crystal & symmetry & case & theory & remark & result & lab value \\
\hline
Sn4In2Ba & #65 & - & r²SCAN & - & Ba 5d contribution to N(E_F) in states per eV per Ba atom 0.26; In 5s contribution to N(E_F) in states per eV per In atom 0.077; In 5p contribution to N(E_F) in states per eV per In atom 0.27; Sn 5s contribution to N(E_F) in states per eV per Sn atom 0.066; Sn 5p contribution to N(E_F) in states per eV per Sn atom 0.37 & - \\
Co4MnTi3 & #166 & - & Meep, on r²SCAN & - & image contrast of the mask's dense lines 92.8 %; mask's best-focus shift between two pitches 15.7 nm & - \\
Sn2Ni2Ce & #139 & - & r²SCAN & - & ε_2 at 633 nm 9.4 & - \\
Fe6Ta7 & #166 & - & PBEsol & - & net spin moment 0.5 Bohr magnetons per atom & - \\
Ti2O9N2 & #12 & - & r²SCAN+U+rVV10 & - & calculated bandgap energy 2.9 eV & - \\
marcasite iron disulfide & #58 & at 600 kelvin & r²SCAN & - & cubic anharmonic force as a percentage of the harmonic force at classical thermal displacements 14; four-phonon scattering as a percentage of all scattering of heat-carrying phonons 14; coherences' conductivity κ_C as a percentage of total lattice thermal conductivity 1 & - \\
amorphous Ge–Se (45 at.% Ge and 55 at.% Se) & - & - & r²SCAN+rVV10 & a learned potential made the glass & harmonic c_V at 500 K 0.322 kJ/(kg K); harmonic c_V at 600 K 0.323 kJ/(kg K) & - \\
CrBeLa3S7 & #173 & at 600 kelvin & r²SCAN & - & phonon frequency below which 50% of the heat is carried 39 cm-1; phonon frequency below which 90% of the heat is carried 155 cm-1 & - \\
NbMnSi & P-62m & - & r²SCAN & - & average volume per atom 14 Å³/atom & volume 14.07 Å³/atom (diffraction) \\
Hf15SnO32 & Im-3m & - & r²SCAN & - & ΔH_f -3.6 eV per atom & - \\
rock-salt calcium oxide & - & strained +3.6% in shear between [110] and [001] & r²SCAN+D4 & - & lowest zone-centre optic mode frequency (negative when imaginary) 284.8 cm-1; average high-frequency dielectric constant 3.529; isotropically averaged refractive index n(λ → ∞) 1.879 & unstrained CaO (cubic, Fm-3m): refractive index 1.838 (at 589 nm, 298 K); unstrained CaO (rocksalt, Fm-3m): electronic permittivity 3.33 \\
GaN covered by a-Hf0.9Sc0.1O1.67N0.19 & - & - & r²SCAN with hybrid band edges & a learned potential made the glass; this method failed a lab check: barrier for electrons & ΔE_c (Hf0.9Sc0.1O1.67N0.19 relative to GaN) 1.553 eV & - \\